Calculated properties

Formula, Space group, System, Functional, Remark, Result, lab value
Br9Cs3NaV2, "C2/m, monoclinic", -, r²SCAN+U+rVV10, -, net moment 0.0 μB per atom, -
Y6CoSb2, P-62m, -, r²SCAN+rVV10, -, states at Fermi level with spin-orbit coupling 0.56 per eV per atom, -
CGaTi2 MAX phase (10-10) surface, -, slab thickness = 5.3 Å, DFT (r2SCAN), -, density of states within about 0.2 eV of the Fermi level 0.827 states/eV per atom, -
polar orthorhombic hafnium oxide, "Pca2_1, orthorhombic", "oxygen vacancy defect (v_O), position 4a, x/a = 0.13, y/b = 0.43, z/c = 0.36", r²SCAN with HSE06 band edges, further charges may be stable, zero phonon line (hole capture at charge +1) 3.59 eV; relaxation energy (hole capture at charge +1) 1.07 eV; mean phonon energy (hole capture at charge +1) 49 meV; lower bound on the Huang Rhys factor (hole capture at charge +1) 21.8; emission peak if radiative (hole capture at charge +1) 2.52 eV, -
RhSmSn, "P-62m, hexagonal", -, DFT (r2SCAN), -, elastic constant (C11) 157 GPa; elastic constant (C12) 76.3 GPa; elastic constant (C13) 106 GPa; elastic constant (C33) 119 GPa; elastic constant (C44) 50.5 GPa, -
amorphous SiO0.461N1.026, -, -, r²SCAN+rVV10, a learned potential made the glass, mean Born charge (N) -2.29 e; mean Born charge (O) -1.94 e; mean Born charge (Si) 3.24 e, -
Mg3AgBi, P21/m, -, DFT (r2SCAN), -, energy of formation -0.1 eV per atom, -
KSnF3, P-1, -, DFT (r2SCAN), -, elastic constant (C45) -0.5 GPa; elastic constant (C46) 3.2 GPa; elastic constant (C56) 1.7 GPa, -
Au2CLa6O, "P2_1/c, monoclinic", -, DFT (r2SCAN), -, calculated band gap 0.0 eV, -
silver indium diphosphate (AgInP2O7), "P2_1/c, monoclinic", -, DFT (r2SCAN), -, hydrostatic bulk modulus 74.0 GPa, -
ordered Cd0.2Zn0.8S, "P3m1, trigonal", -, DFT (r2SCAN), signs depend on the cell's orientation, ions' part of the Pockels coefficient (r33) -0.48 pm/V; ions' part of the Pockels coefficient (r51) 0.39 pm/V; ions' part of the Pockels coefficient (r13) 0.28 pm/V; ions' part of the Pockels coefficient (r22) -0.06 pm/V, -
ErH2K3O10Si3, "Pnma, orthorhombic", "erbium antisite on the potassium site (Er_K), 4c site at fractional coordinates (0.13, 0.25, 0.08), growth optimized for forming this defect", r²SCAN with HSE06 band edges, further charges may be stable, formation energy with Fermi level in mid gap 3.06 eV, -
ScCoIn5, P4/mmm, -, DFT (r2SCAN), "metallic, and in good metals electrons carry most of the heat", bulk over shear modulus 2.12; longitudinal sound speed 4.14 km/s; transverse sound speed 2.23 km/s; mean sound speed 2.49 km/s; Debye temperature 269 K; minimum lattice thermal conductivity 0.63 W/(m K), -
Cu3K2P2Rb, "R-3m, rhombohedral", -, DFT (r2SCAN), -, field gradient Vzz (Rb) -3.64 ×10²¹ V/m²; field gradient's asymmetry (Rb) 0.00; quadrupole coupling size (Rb) 11.8 MHz; highest NQR line (Rb) 5.88 MHz; field gradient Vzz (K) 0.85 ×10²¹ V/m²; field gradient's asymmetry (K) 0.00, -
NaCrGe2Cl8, P-1, -, hybrid DFT (HSE06), -, calculated band gap 3.0 eV, -
BiCu4FePbS6, "Pmc2_1, orthorhombic", -, DFT (r2SCAN), -, volume 19 Å³ per atom, volume = 19.46 Å³/atom (diffraction)
CaH5La, "I4_1md, tetragonal", -, DFT (r2SCAN), -, field gradient Vzz (Ca) 0.31 ×10²¹ V/m²; field gradient's asymmetry (Ca) 0.69; quadrupole coupling size (Ca) 0.304 MHz; highest NQR line (Ca) 0.062 MHz; field gradient Vzz (La) -5.26 ×10²¹ V/m²; field gradient's asymmetry (La) 0.44, -
ordered ZnTe0.25Se0.75, "P-43m, cubic", interstitial hydrogen atom (H_i), hybrid DFT (HSE06), -, transition level above valence band (+1/-1) 1.34 eV; transition level below conduction band (+1/-1) 0.79 eV, -
Ba2H8KRh, "P-3m1, trigonal", -, DFT (r2SCAN), -, energy above hull 42 meV/atom; cohesive energy 2.94 eV/atom; density 3.92 g/cm³, -
MnP-type platinum monogermanide, "Pnma, orthorhombic", -, revPBE, -, lattice constant a 5.857 Å; lattice constant b 3.766 Å; lattice constant c 6.207 Å, "a = 5.732, b = 3.701, c = 6.088 Å (diffraction, on the paper's own axes)"
SrSb2O6 (11-20)/hexagonal MoS2 (0001) interface, -, -, r²SCAN+rVV10 with HSE06 band edges, -, valence offset (film less substrate) -2.90 eV; conduction offset (film less substrate) 0.506 eV, -
O3PdSr, "C2/m, monoclinic", -1% isotropic strain within the (010) plane, B3PW91, -, calculated smallest direct gap 3.688 eV, -
K4NbO12Ta3, "R-3m, rhombohedral", -, DFT (r2SCAN), -, shear modulus 132 GPa; Young's modulus 327 GPa, -
CaCeCl8Li2, "P-1, triclinic", -, hybrid DFT (HSE06), -, calculated least direct gap 2.77 eV; calculated band gap with spin-orbit coupling 2.66 eV, -
Na3Te4V, "P-43m, cubic", -, hybrid DFT (HSE06), -, calculated smallest direct gap 2.136 eV; hole mass (harmonic mean over directions) 2.263 m_e, -
Ca7O48PbPt24, "Cmmm, orthorhombic", -, DFT (r2SCAN), -, shear modulus 69 GPa; Young's modulus 186 GPa, -
CaLa2P2, "P4/mbm, tetragonal", -, r²SCAN+rVV10, -, bulk modulus 67 GPa, -
Ga16Pt7Zr6, "Fm-3m, cubic", -, DFT (r2SCAN), -, plasma frequency 2.80 eV; rms Fermi velocity 4.20 ×10⁵ m/s; resistivity times mean free path 30.2 ×10⁻¹⁶ Ω m², -
Bi3O7Ta, "P-1, triclinic", "substitutional chlorine impurity at the oxygen site (Cl_O), 2i, frac. coords. 0.47 0.38 0.69, growth conditions minimizing the defect's E_form", r²SCAN with HSE06 band edges, further charges may be stable, formation energy with Fermi level at valence band top (charge +1) 0.16 eV, -
Bi3Cu2PPb2, "C2, monoclinic", -, hybrid DFT (HSE06), doubtful: it includes the strain energy of another functional's geometry, energy of formation 0.2 eV per atom, -
P42/nmc HfO2(001) on Pm-3m CsPbF3(100), -, -, r²SCAN+rVV10, -, work of separation 0.97 J/m²; shortest distance across 2.15 Å; interface dipole 4.08 eV, -
C2HfSiTa2, "I4mm, tetragonal", -, WC, -, density of states within about 0.2 eV of the Fermi level 0.366 states/eV per atom, -